## zinc blende gallium phosphide [#216]
DFT (PBE) results
computed energy gap: 1.6 eV
experiment: band gap 2.24 eV (300 K)

## CsYMgTe2S [#63]
r2SCAN+rVV10 results
computed energy gap: 2.1 eV

## K2Te [Fm-3m], at 4.5 GPa
HSE06@PBE results
computed energy gap: 3.4 eV

## BaCaHf2O6 [#121]
HSE06 hybrid DFT results
computed energy gap: 5.7 eV

## Rb3H2(OH) [#6]
HSE06 hybrid DFT results
computed energy gap: 4.3 eV

## ScBeSi2 [#139]
DFT (PBEsol) results
computed energy gap: 0.0 eV

## MgGaGeN3 [P21]
HSE06 hybrid DFT results
computed energy gap: 3.8 eV

## MgCd3Te4 [#156], under uniaxial strain of +3% in the [11-20] direction
PBE+D3 results
computed energy gap: 1.1 eV

## rock salt potassium chloride [#225]
GW (G0W0 from PBE) results
computed energy gap: 8.1 eV
experiment: band gap 8.5 eV

## Ti4Cu2P3 [#38]
r2SCAN meta-GGA results
computed energy gap: 0.0 eV

## rock salt strontium sulfide [#225], (001) biaxial strain, ε = +1.5%
r2SCAN meta-GGA results
computed energy gap: 2.9 eV
experiment: unstrained SrS (rock salt, Fm-3m): band gap 4.3 eV (indirect)

## half-Heusler yttrium platinum antimonide, at a pressure of 2 GPa
DFT (PBEsol) results
computed energy gap: 0.5 eV
experiment: YPtSb (F-43m) at ambient pressure: band gap 0.16 eV (high-temperature resistivity)

## AgVO3 (silver metavanadate) [#119]
DFT (PBE) results
computed energy gap: 1.9 eV

## K2MnO2 [#72]
HSE06 hybrid DFT results
computed energy gap: 2.5 eV

## Ba2PrNbO6 [#148]
GW (G0W0 from r2SCAN) results
remark: 4f levels left out
computed energy gap: 5.1 eV

## LuHfO2N [#11]
HSE06 hybrid DFT results
computed energy gap: 4.5 eV

## 2H-WSe2 [P63/mmc]
HSE06 hybrid DFT results
computed energy gap: 1.5 eV
experiment: band gap 1.2 eV (n-type)

## PbMgGeO4 [#62]
HSE06 hybrid DFT results
computed energy gap: 4.1 eV

## anatase titanium dioxide, at a pressure of 12 GPa
HSE03 results
computed energy gap: 3.2 eV
experiment: TiO2 (anatase, I41/amd) at ambient pressure: band gap 3.2 eV

## AlScIn2N4 [R3m]
r2SCAN meta-GGA results
computed energy gap: 2.1 eV

## MoTc2Si [#225]
r2SCAN meta-GGA results
computed energy gap: 0.0 eV

## CsTiI3 [#194]
r2SCAN+rVV10 results
computed energy gap: 0.8 eV

## ZrAl3 (zirconium trialuminide) [#221], at the lattice parameters of ZrIr3
TPSS results
computed energy gap: 0.0 eV
experiment: unstrained ZrAl3 (tetragonal, I4/mmm): band gap 0 eV (a metal, no gap)

## Be3CrN4 [Pmn21]
r2SCAN meta-GGA results
computed energy gap: 2.0 eV

## PbSb2O6-type CaSb2O6 [P-31m], (11-20) surface, 10.5 Å film
DFT (PBEsol) results
computed energy gap: 1.9 eV
experiment: bulk CaSb2O6 (layered structure, P-31m): band gap 3.6 eV

## tetragonal perovskite PbVO3, antiferromagnetic order between adjacent (110) planes
HSE06 hybrid DFT results
computed energy gap: 2.9 eV

## Sr2ZnN2 [I4/mmm], +2.25% biaxial strain in the (001) plane, other dimensions held
HSE06@PBE results
computed energy gap: 1.7 eV

## Ruddlesden–Popper Li2SrNb2O7 [#63]
HSE06 hybrid DFT results
computed energy gap: 3.2 eV

## WCl4 [C2/m]
HSEsol results
computed energy gap: 1.2 eV

## PbSeO4 (lead selenate) [#88]
DD-r2SCANH with spin-orbit coupling results
computed energy gap: 5.2 eV
experiment: PbSeO4 (P21/c): band gap 4.3 eV (powder, diffuse reflectance)

## Ca2PbO4 (calcium plumbate) [#55]
HSE06 hybrid DFT results
computed energy gap: 2.8 eV
experiment: band gap 2.94 eV (orthorhombic, powder)

## Sr2OBr2 [Ibam]
DD-r2SCANH with spin-orbit coupling results
computed energy gap: 6.2 eV